Computed values

When monoclinic Br4SbTl (space group C2/c, #15) is calculated with r2SCAN+rVV10 shifted to the HSE06 gap, the refractive index at 589 nm for light polarized along b is 2.24, the index of refraction at 589 nm for light polarized 13° from the c-axis is 2.36 and the refractive index at 589 nm in a direction 14° from the a axis is 2.53.

We ran PBEsol on orthorhombic Ca2SSe2Sn (space group Imm2, #44) (ε_biax = +0.75% in the (001) plane) and found that its wavenumber of the lowest-lying optical phonon at the Brillouin zone centre (negative if imaginary) is 53.80 cm⁻¹.

We ran HISS+SOC on In2Ga3P2Sb3 (space group Cm) and found that its calculated smallest direct gap is 0.834 eV.

We ran r2SCAN on orthorhombic B4NbTi3 (space group Amm2, #38) and found that its Ti 3d partial density of states at the Fermi level per eV per Ti atom is 0.86, its Nb 4d partial density of states at the Fermi level per eV per Nb atom is 0.53 and its B 2p partial density of states at the Fermi level per eV per B atom is 0.076.

We ran HSE06 + spin-orbit coupling on n-type conduction in monoclinic Br3NbSe (space group P2/c, #13) and found that its 600 K Seebeck coefficient when doped to 1e+18 carriers per cubic centimeter is -679 μV K⁻¹, its 600 K Seebeck coefficient when doped to 1e+19 carriers per cubic centimeter is -481 μV K⁻¹, its 600 K Seebeck coefficient when doped to 1e+20 carriers per cubic centimeter is -286 μV K⁻¹ and its 600 K Seebeck coefficient when doped to 1e+21 carriers per cubic centimeter is -102 μV K⁻¹.

When monoclinic boron sulfide (space group P21/c, #14) is calculated with vdW-DF3-opt2, the V/N is 19.1 A^3/atom. As measured, B2S3 (P21/c) has a volume of 20.04 Å³/atom (diffraction).

We ran HSE06 on the monoclinic Au5F21Y2 (10-2) surface (space group P2/c, #13) (F termination above F and F, from the bulk band edges) and found that its surface IP is 10.55 eV.

When antisite sodium on the dysprosium sublattice (Na_{Dy}) in rhombohedral DyNaSe2 (space group R-3m, #166) (in the growth limit that most favours this defect) is calculated with r2SCAN+rVV10 with HSE06 band edges (remark: further charges may be stable), the defect formation enthalpy with the Fermi energy at midgap is -0.15 eV.

We ran r2SCAN on tetragonal As4Be2GeSn (space group I-4, #82) and found that its Fröhlich coupling constant α for holes is 0.116, its binding energy E_pol of a hole polaron is 3.8 meV, its m_pol (holes) is 0.27 m₀ and its ⟨ħω_LO⟩ is 33 meV.

We ran r2SCAN on a chemically disordered alloy of (Ta0.25V0.75)2GaC (space group P63/mmc, #194) and found that its V/N is 12.4 A^3/atom.

When orthorhombic Ge6Mn6Sr (space group Cmmm, #65) is calculated with r2SCAN, the magnetic moment is 0.00 μB/atom.

We ran r2SCAN+rVV10 shifted to the HSE06 gap on orthorhombic K3Se2Te2V (space group Fmm2, #42) and found that its calculated blueshift of the absorption onset from the bandgap is 0.03 eV, its photon energy at which the direct absorption coefficient reaches 10 μm⁻¹ is 2.01 eV, its α_dir(589 nm) is 14 per μm and its ideal solar cell efficiency for a 0.5 μm thick absorber with direct absorption only is 30.3 %.

When CsCl-type RuTi (+6.75% shear, axes [001] and [110]) is calculated with PET-OMAD-S (machine-learned potential), the wavenumber of the lowest-lying optical phonon at the Brillouin zone centre (negative if imaginary) is 202.5 cm⁻¹.

We ran AM05 on the monoclinic BaO3PtSr (100) surface (space group C2/m, #12) (thickness t = 19.4 Å) and found that its surface IP is 1.59 eV.

We ran PBEsol on NiAs-type titanium arsenide (space group P63/mmc, #194) (at 2 GPa) and found that its room-temperature resistivity is 36.9 micro-ohm cm.

We ran r2SCAN on orthorhombic NbTa4W3 (space group Pmmm, #47) and found that its G-modulus is 63.3 GPa, its tensile modulus is 174 GPa, its Poisson's coefficient ν is 0.38, its theoretical density is 16.6 g/cm3, its bulk modulus B is 238 GPa and its elastic anisotropy index Aᵁ is 0.14.